When a nanosheet of VAsBr (No. 156) (1 monolayer) is calculated with PBE+D3(BJ), the cleavage energy is 0.65 J m-2.

When Li2Th3As2O4 (I4/mmm) is calculated with DFT (r2SCAN), the net magnetic moment μ is 0.00 Bohr magnetons per atom.

When Hf2CP (R-3m) is calculated with DFT-PBE, the density of states within about 0.2 eV of the Fermi energy is 0.289 states/eV per atom and the mean carrier speed at the Fermi energy is 7.094 10⁵ m/s.

We ran DFT-PBEsol on oxygen at the nitrogen position (O_N) (site 6 of 8) in GeSi5N8 (No. 6) (site fraction 1/16) and found that its calculated largest gap near E_F is 3.312 eV and its calculated gap between the highest occupied and lowest unoccupied levels is 0.000 eV.

We ran DFT (r2SCAN) on VZr2N3 (I4/mmm) (on the lattice of HfZr2N3) and found that its density of states within about 0.2 eV of the Fermi energy is 0.367 states/eV per atom, its spin polarization near the Fermi level is 41.10 % and its largest local spin magnetic moment μ_spin is 2.148 μB.

We ran r2SCAN+rVV10 on ScNb3C4 (No. 123) and found that its calculated density is 6.78 g cm⁻³, its ΔE vs. competing phases is 35 meV per atom, its cohesive energy E_c is 7.65 eV atom⁻¹ and its DOS at E_F is 0.25 per eV per atom.

When ThPt2 (No. 139) is calculated with anisotropic Eliashberg theory in PBEsol, the anisotropic Eliashberg T_c is 0.0 K.

When La2IrSi (No. 31) is calculated with DFT-PBE, the net magnetic moment μ is 0.00 Bohr magnetons per atom.

When the (10-12) PdCuPb surface (No. 194) is calculated with r2SCAN+rVV10, the WF is 4.26 eV.

When Na2Ag2SnS4 (No. 72) is calculated with r2SCAN+rVV10, the calculated density is 4.08 g cm⁻³ and the cohesive energy E_c is 3.35 eV atom⁻¹.

When a nanosheet of antimony(III) sulfide (No. 62) (thickness of 2 layers) is calculated with SevenNet-0+D3(BJ) (machine-learned potential), the cleavage energy is 0.55 J m-2.

When a nanosheet of WSTe (2L, θ = 180°, S-over-hollow registry) is calculated with HSE06@PBE, the calculated electronic band gap is 0.67 eV.

We ran DFT-PBE on BaCu2 (Fd-3m) and found that its volume per atom is 21.7 Å³/atom.

When Ca2ScInS4 (Cmmm) is calculated with r2SCAN+rVV10, the calculated density is 3.36 g cm⁻³, the ΔE vs. competing phases is 68 meV per atom and the cohesive energy E_c is 4.91 eV atom⁻¹.

We ran rev-vdW-DF2 on a nanosheet of manganese phosphorus trisulfide (No. 12) (1 monolayer) (remark: not the ground state) and found that its cleavage energy is 0.29 J m-2.

We ran r2SCAN, harmonic on Ga6PbSi4 (No. 167) and found that its lowest Γ-point optical phonon frequency (r2SCAN, negative if imaginary) is -114 cm^-1, its ω_max(Γ) (r2SCAN, no LO-TO splitting) is 367 cm^-1, its lowest wavenumber of the cell-doubling phonons calculated with r2SCAN (negative if imaginary) is -115 cm^-1, its largest imaginary phonon frequency (r2SCAN, given as negative, 0 if none) is -115 cm^-1 and its highest frequency in the r²SCAN phonon dispersion is 367 cm^-1.

We ran DFT-PBEsol on B6Sb5As (No. 8) and found that its formation energy is 0.32 eV atom⁻¹.

When PbZrS3 (No. 62) is calculated with r2SCAN+rVV10, the calculated electronic band gap is 1.06 eV.

We ran r2SCAN+rVV10 on LaTeF (No. 129) and found that its ΔE vs. competing phases is 44 meV per atom.

When RbPuO3 (I4/mcm) is calculated with DFT (r2SCAN), the calculated electronic band gap is 1.08 eV.

When cadmium ferrite (CdFe2O4) is calculated with DFT-PBE, the calculated density is 5.66 g cm⁻³, the ΔE vs. competing phases is 61 meV per atom and the cohesive energy E_c is 4.43 eV atom⁻¹. In the lab, CdFe2O4 (Fd-3m) shows a density of 5.76 g/cm³ (spinel, X-ray density).

When lead titanium oxide (No. 99) (at 8 GPa) is calculated with DFT (r2SCAN), the hole effective mass (harmonic mean over directions) is 0.452 mₑ.

We ran DFT (r2SCAN) on KAlS2 (No. 215) and found that its volume per atom is 31.7 Å³/atom.

We ran r2SCAN+rVV10 on NiPtP4 (No. 14) and found that its calculated density is 7.20 g cm⁻³, its ΔE vs. competing phases is 27 meV per atom and its cohesive energy E_c is 4.80 eV atom⁻¹.

When boron nitride (No. 216) (+1% isotropic strain within the (111) plane) is calculated with DFT (r2SCAN), the hole effective mass (harmonic mean over directions) is 0.503 mₑ, the E_strain is 3.591 meV per atom and the half-trace of the in-plane stress tensor (compression negative) is 10.29 GPa.

We ran DFT (r2SCAN) on ScAsO4 (I41/a) and found that its formation energy is -2.45 eV atom⁻¹.

When a nanosheet of germanium(IV) sulfide (No. 137) (1 monolayer) is calculated with PBE+D3(BJ), the cleavage energy is 0.31 J m-2.

When the (001) LuTa8Ru surface (No. 129) is calculated with DFT (r2SCAN), the surface energy γ is 0.78 J m-2.

We ran hybrid DFT (HSE06) on chromium sulfide chloride (No. 109) and found that its calculated smallest direct band-gap energy E_g,dir is 2.77 eV.

When zinc-blende GaSb (F-43m) (+2.25% uniaxial strain along [111]) is calculated with PBE0, the calculated electronic band gap is 1.34 eV. Measurements on unstrained GaSb (zincblende, F-43m) find a band gap of 0.81 eV (4 K).

We ran PET-OMAD-S (machine-learned potential) on B1 scandium antimonide (at 3 GPa) (remark: without LO-TO splitting) and found that its highest optical phonon frequency at Γ is 231 cm^-1.

We ran DFT (r2SCAN) on BaErCu3Zn (No. 156) and found that its calculated density is 7.20 g cm⁻³, its ΔE vs. competing phases is 54 meV per atom and its DOS at E_F is 0.69 per eV per atom.